{"compound": "As6SnTc3", "space_group": "Cmce", "method": "DFT-r2SCAN", "ion-clamped dielectric constant": 25.31}
{"compound": "Al5Ti2Zn", "space_group": "I4/mmm", "method": "DFT-r2SCAN", "net magnetization [μB/atom]": 0.00}
{"compound": "BiBr3Cl3Li3", "space_group": "P31m", "method": "DFT-HSE06", "calculated direct band gap [eV]": 4.54}
{"compound": "InN3Sc2", "space_group": "I4/mmm", "system": "-0.75% (001) biaxial strain", "method": "PBE0", "calculated Eg (direct) [eV]": 2.311}
{"compound": "purple plague (AuAl2)", "space_group": "Fm-3m", "system": "-1% biaxial strain in the (001) plane", "method": "DFT-r2SCAN", "cell volume per atom [Å³/atom]": 18.0, "experiment": "unstrained AuAl2 (Fm-3m): volume = 18.00 Å³/atom (diffraction)"}
{"compound": "LaLiSb2", "space_group": "P4/nmm", "method": "DFT-r2SCAN", "formation energy from the elements [eV/atom]": -1.06}
{"compound": "LaHgMo2O8", "space_group": "P-1", "method": "DFT-HSE06", "calculated electronic band gap [eV]": 3.95}
{"compound": "AgYO2", "space_group": "R-3m", "method": "DFT-PBE", "cell volume per atom [Å³/atom]": 16.8}
{"compound": "KMn2N2", "space_group": "I4/mmm", "method": "DFT-r2SCAN", "calculated density [g/cm3]": 3.88, "cohesive energy (E_coh) [eV/atom]": 3.81, "D(EF) [per eV per atom]": 0.824}
{"compound": "ordered In0.5Al0.5Sb", "space_group": "P-4m2", "method": "DFT (LDA)", "calculated electronic band gap [eV]": 0.35}
{"compound": "KBeB3N4", "space_group": "Pmma", "system": "temperature: 300", "method": "Boltzmann equation in r2SCAN", "direction-averaged lattice contribution to the thermal conductivity at 300 K from Boltzmann transport theory at the r2SCAN level [W/(m K)]": 22.07, "mean relative phonon linewidth at 300 K (r2SCAN) [%]": 4.0, "off-diagonal share of the lattice thermal conductivity at 300 K from r2SCAN Boltzmann transport [%]": 1}
{"compound": "boron nitride", "space_group": "Fmm2", "system": "+1.5% (010) biaxial strain", "method": "rev-vdW-DF2", "lattice parameter along the a axis [Å]": 2.551, "cell parameter along the b axis [Å]": 6.582, "unit-cell parameter c [Å]": 4.412, "calculated density [g/cm3]": 2.225, "nearest-neighbor distance averaged over all atoms [Å]": 1.472, "minimum distance from B to its nearest neighbors [Å]": 1.472, "experiment": "unstrained BN (cubic, F-43m): density = 3.47 g/cm³ (298 K)"}
{"compound": "CsLuMgTe3", "space_group": "Cmcm", "method": "DFT-PBE", "calculated electronic band gap [eV]": 1.74}
{"compound": "A15 Mo3Ge", "space_group": "Pm-3n", "method": "DFT-r2SCAN", "cell volume per atom [Å³/atom]": 15.1}
{"compound": "AsAu3Se3", "space_group": "R3c", "method": "r2SCAN+rVV10", "cell volume per atom [Å³/atom]": 23.3}
{"compound": "F4Tl2Zn", "space_group": "I4/mmm", "method": "DFT-r2SCAN", "εs": 34.4}